Pd2CuSn in P4/mmm | hybrid DFT (HSE06) | E_form: -0.5 eV per atom
ZrTe3O8 in Ia-3 | hybrid DFT (HSE06) | computed band gap: 5.2 eV
CuAu-type CuInS2 | WC | E_form: -0.5 eV per atom; vs measured: CuInS2 (I-42d): formation enthalpy = -0.5744 eV/atom
gamma-CoV2O6(010) surface, 3 O termination above V | r2SCAN+U | computed electronic band gap of the surface: 1.90 eV
Mg2MnTe3 in Cc | r2SCAN+rVV10 | energy separation to the next valence band of the same spin: 0.00 eV
Sr3Si2P4 in C2/c, #15, electrons as charge carriers | HSE06 + spin-orbit coupling | S at carrier concentration 1e+20 cm⁻³ and T = 300 K: -87 μV/K | S at carrier concentration 1e+21 cm⁻³ and T = 300 K: -36 μV/K
K3SnIrCl8 in Pmn2_1, #31 | r2SCAN+rVV10 | E above hull: 45 meV/atom | crystal binding energy relative to isolated atoms: 3.51 eV per atom | crystal density: 3.44 g/cm^3 | formation enthalpy with spin-orbit coupling: -1.639 eV per atom
RbH3P2O6 in P-1, #2 | r2SCAN + spin-orbit coupling | valence-band spin splitting Δv: 0.00 meV | VB spin-splitting coefficient α: 0.00 eV Å | SOC-induced conduction-band spin splitting: 0.00 meV | conduction-band spin-splitting coefficient α: 0.00 eV Å
sphalerite-type CdTe, strained +2.25% in shear between [001] and [110] | DFT (r2SCAN) | strain energy: 1.106 meV/atom | shearing stress: 0.446 GPa
Zr3NbAl2C2 in P3m1, -1% biaxial strain in the (0001) plane | WC | DOS near EF (about ±0.2 eV): 0.364 states/eV per atom | strain energy: 2.853 meV/atom | average in-plane stress (σxx + σyy)/2 (tensile > 0): -3.035 GPa
HfCo3(02-21) surface in R-3m, #166 | DFT (r2SCAN) | surface formation energy: 2.4 J/m²
Rb2SeBr6 in Fm-3m, #225 | r2SCAN+rVV10 shifted to the HSE06 gap | linear absorption coefficient (direct transitions, 589 nm): 0.00 per μm | ideal solar cell efficiency for a 0.5 μm thick absorber with direct absorption only: 7.9 %